Calculated properties

AgGe5Te6 in C2/m by r²SCAN+rVV10 → mean atoms-in-molecules (AIM) charge on Ag 0.19 e, mean atoms-in-molecules (AIM) charge on Ge 0.41 e, mean atoms-in-molecules (AIM) charge on Te -0.37 e
tantala (Ta2O5) in Pbam by PBEsol → lowest zone-centre optic mode frequency (negative when imaginary) 50.45 cm^-1, directionally averaged lattice thermal conductivity κL at room temperature 3.322 W/mK, κl,avg (300 K, no isotope scattering) 3.323 W/mK [measured: Ta2O5 (phase not stated): thermal conductivity = 0.12 W/(m K) (cross-plane, 0.5-2.0 um sputtered film on silicon)]
gadolinium pyrosilicate (Gd2Si2O7) in C2/m by r²SCAN → Gd-projected mean phonon frequency 138 cm^-1, Si-projected mean phonon frequency 586 cm^-1, O-projected mean phonon frequency 477 cm^-1
CuPd(110) in contact with In2O3(01−12) (corundum type) by r²SCAN+rVV10 with HSE06 band edges → electron Schottky barrier 0.22 eV
PdAgAl2 in P4/mmm by r²SCAN → electric field gradient Vzz at Al -0.66 ×10²¹ V/m², Al quadrupolar asymmetry parameter ηQ 0.83, Al quadrupolar coupling constant CQ (absolute value) 2.35 MHz, highest NQR transition frequency for Al 0.639 MHz
Pb3Sn2S3Se2 in Cm, neutral Se vacancy (next to 6 Pb), 30-atom cell by HSE06 → calculated largest gap near EF 0.569 eV, calculated ε(lowest unoccupied) − ε(highest occupied) 0.569 eV
BaCu2Ge2 in I4/mmm by r²SCAN → ε″ (interband, 3 eV) 8.8, ε″ (interband, 5 eV) 7.4
IrBiAs in P21/c by r²SCAN → K/G 1.63, longitudinal sound velocity 4.37 km s⁻¹, transverse wave speed cT 2.54 km s⁻¹, mean sound speed 2.82 km s⁻¹, Debye temperature 303 K, κL,min 0.69 W/mK
LaNi4Si2 in I4/mcm, (101) face, film thickness 12.8 Å by OFR2 → electronic density of states near the Fermi level (within about 0.2 eV) 0.666 states/eV per atom
Ti3O4 in Fmm2 by r²SCAN+U → bulk modulus 194 GPa
Sc6Ag5Zn in Cmmm by r²SCAN → shortest Sc–Ag distance 2.91 angstrom, shortest Sc–Zn distance 2.92 angstrom
HfCrZn4 in F-43m by r²SCAN → abs(m_spin) on Hf (SOC) 0.45 Bohr magnetons, abs(m_spin) on Cr (SOC) 3.12 Bohr magnetons, total spin mag. moment incl. SO coupling 2.02 μB per formula unit
Pd7Se4(010)/TeO2(100) by r²SCAN+rVV10 with HSE06 band edges (remark: this method failed a lab check: a barrier's change between two metals on one substrate) → electron Schottky barrier 1.84 eV, hole Schottky barrier 2.28 eV
Ag6ZrF12 in R-3, (11-20) face, outermost layer AgF, subsurface F by r²SCAN → mean in-plane tensile surface stress -0.3 N/m
Hf8In in I4/mmm by MACE-MPA-0 (machine-learned potential) → c44 68.67 GPa, Poisson's ratio νH in the Hill approximation 0.336, polycrystalline longitudinal elastic wave velocity vl 3.618 km s⁻¹, vt (polycrystal) 1.798 km s⁻¹, ΘD (elastic) 213.9 K
Yb4OCl6 in P6_3mc by r²SCAN → heat capacity per unit mass at constant volume and 298 K 0.280 J/g·K
LaPd2Pt3 in P6/mmm by r²SCAN → bulk modulus 175 GPa
La5IrGa2 in Pbam by r²SCAN → absorption cross section per unit volume of a small sphere in water from 400 to 700 nm 21 μm²/μm³, absorption cross section per unit volume of a small sphere in water from 700 to 1350 nm 5.4 μm²/μm³
Sr2Pd3Zn4Al in P-4m2 by r²SCAN → electric field gradient Vzz at Sr 2.13 ×10²¹ V/m², Sr quadrupolar asymmetry parameter ηQ 0.01, Sr quadrupolar coupling constant CQ (absolute value) 15.7 MHz, highest NQR transition frequency for Sr 2.62 MHz, electric field gradient Vzz at Al -0.90 ×10²¹ V/m², Al quadrupolar asymmetry parameter ηQ 0.00
Sc2Pd6B in P4/mmm by r²SCAN → absorption cross section per unit volume of a small sphere in water from 400 to 700 nm 14 μm²/μm³, absorption cross section per unit volume of a small sphere in water from 700 to 1350 nm 2.9 μm²/μm³
Ru(10-11) on a monoclinic ZrO2(110) substrate by r²SCAN+rVV10 → minimum distance across the interface d_min 2.03 angstrom, interfacial dipole 1.43 eV
Nb3SBrCl6 in P3m1 by r²SCAN+rVV10 → shortest Nb–S distance 2.39 angstrom, shortest Nb–Cl distance 2.41 angstrom, shortest Nb–Br distance 2.78 angstrom
ZnHg2SeTe2 in P3m1 by Stillinger-Weber (force field) → c44 14.91 GPa, Poisson's ratio νH in the Hill approximation 0.341, polycrystalline longitudinal elastic wave velocity vl 3.103 km s⁻¹, vt (polycrystal) 1.525 km s⁻¹, ΘD (elastic) 164.1 K
Sr2MgRh2 in P4/mbm by r²SCAN → atomic volume 24 Å³/atom
C6H9GdO9 in P2_1 by r²SCAN+rVV10 → atomic volume 9 Å³/atom [measured: volume = 9.77 Å³/atom (150 K, diffraction)]
La5AuSn2 in Pbam by r²SCAN → atomic volume 33 Å³/atom
Rb2TcI5Br in I4mm by r²SCAN+rVV10 → magnetic moment 0.0 μB per atom
LaCrN3 in C2/c by GW (G0W0 from r²SCAN) → quasiparticle renormalization factor Z at the CBM 0.72
NiCoSe4 in C2/m by r²SCAN+rVV10 → average atomic basin volume of nickel from Bader analysis 10.4 Å³, average atomic basin volume of cobalt from Bader analysis 10.2 Å³, average atomic basin volume of selenium from Bader analysis 21.7 Å³
KF(100) on a RbLuSe2(10-14) substrate by r²SCAN+rVV10 → interface separation energy 0.422 J m-2, minimum distance across the interface d_min 2.13 angstrom, interfacial dipole -1.70 eV
Sc4AsTe3 in Cmmm by Eliashberg theory (on r²SCAN's linear response, with PBEsol's spin-orbit correction) → Sommerfeld coefficient γ (r2SCAN, SOC-corrected where applicable) 13.83 mJ/(mol K²), r2SCAN superconducting critical temperature from the anisotropic Eliashberg equations with any spin–orbit coupling (SOC) correction applied 0.0 K, electron-phonon coupling constant 0.31, isotropic Eliashberg Tc (r2SCAN, SOC-corrected where applicable) 0.0 K, r2SCAN λ⟨ω²⟩ with spin-orbit correction where applied 107 meV², ω_log (r2SCAN, with any SOC correction) 15.5 meV
MgPt6Ga in P4/mmm by r²SCAN → calculated band-gap energy 0.0 eV